Laboratory data

Experiments find that CsCu3O2 (P-3m1, 6 atoms per cell, diffraction) has a cell volume of 129.9 Å³.
Experiments find that ZnO (P63mc, 4 atoms per cell) has a cell volume of 47.65 Å³.
Experiment gives ZnTe (P63mc, 4 atoms per cell, diffraction) a cell volume of 110.4 Å³.
Experiment gives Sn3Pt2 (P63/mmc, Z = 2) a cell volume of 209.5 Å³.
Experiment gives MgCo (Fd-3m, 96 atoms per cell, diffraction) a cell volume of 1495 Å³.
Experiments find that YbCeSe3 (Cmcm, 20 atoms per cell, diffraction) has a cell volume of 519.6 Å³.
Experiment gives C10H24Cl4CuN4S2 (P-1, Z = 1, 293 K, diffraction) a cell volume of 482.4 Å³.
Experiment gives SbAs (R-3m, hexagonal axes, 6 atoms per cell, diffraction) a cell volume of 152.1 Å³.